Task: estimate the r2SCAN result for GaTi3Zn2 in P4/mmm (-0.75% biaxial strain in the (001) plane).
Answer: lattice constant a 2.792 Å, lattice constant c 11.67 Å, density 6.280 g/cm³, mean distance to the nearest neighbour 2.767 Å, shortest distance from Ti to its first shell of neighbours 2.764 Å and longest distance from Ti to its first shell of neighbours 2.792 Å

Q: What does r²SCAN+rVV10 give for RhGa3 in P42/mnm?
A: The lattice constant a is 6.468 Å and the lattice constant c is 6.532 Å.
Experimentally, RhGa3 (P42/mnm) has a = 6.481, c = 6.527 Å (powder XRD).

Q: What does r2SCAN give for the point defect Zn_Na in NaRbS in P4/nmm (1 in 8)?
A: The lattice constant a is 4.725 Å, the lattice constant c is 7.531 Å, the mean distance from the doped site to its 4 nearest neighbours is 2.513 Å and the change in volume per atom is 1.159 %.

Q: What does PBEsol give for IrNiPt in Imma (at 4.5 GPa)?
A: The lattice constant a is 5.157 Å, the lattice constant b is 4.649 Å, the lattice constant c is 6.687 Å, the density is 18.48 g/cm³, the mean distance to the nearest neighbour is 2.495 Å and the mean distance from the Ir site to its 6 nearest neighbours is 2.466 Å.

Task: estimate the PBEsol result for B3 OZn.
Answer: lattice constant a 4.559 Å, density 5.706 g/cm³, mean distance to the nearest neighbour 1.974 Å and shortest distance from Zn to another atom 1.974 Å
Measurements on it find a = 4.47 Å (zinc-blende). Measurements on OZn (zincite, P63mc) find a density of 5.68 g/cm³ (from specific gravity).